Crystal	Space group	Case	Functional	Mean atomic volume [Å3/atom]	experiment
URh2Ge2	I4/mmm	-	r²SCAN	17.7	-
rock-salt SnTe	Fm-3m	-1.6% uniaxial strain along [001]	PET-MAD-S 1.6 (machine-learned potential)	32.1	unstrained SnTe (Fm-3m): volume = 31.55 Å³/atom (diffraction)
Cu2SiSe3	Cm	Cm ordering	r²SCAN	20.9	-
Cs2KVBr6	Fm-3m	-	r2SCAN+U+rVV10	35.1	-
Hf2ScRu4In	P2/m	-	PET-OMat-S (machine-learned potential)	16.8	-
CaPtGa2O5	Pmmm	-	r²SCAN	13.0	-
δ-yttrium dihydride	-	-	rev-vdW-DF2	11.7	volume = 11.71 Å³/atom (diffraction)
SmGdO2Se	P3m1	-	r²SCAN	18.3	-
TiHf2NbO8	Cm	uniaxial strain ∥ [001]: -2.4%	r²SCAN	13.0	-
Pd5Au2Cu	I4/mmm	-	r²SCAN	15.2	-
AgNiIn2	P-6m2	-	r²SCAN	18.3	-
M'-gadolinium tantalate	-	(001)-plane biaxial strain: +2%	HSE	13.0	unstrained GdTaO4 (P2/c): volume = 12.61 Å³/atom (diffraction)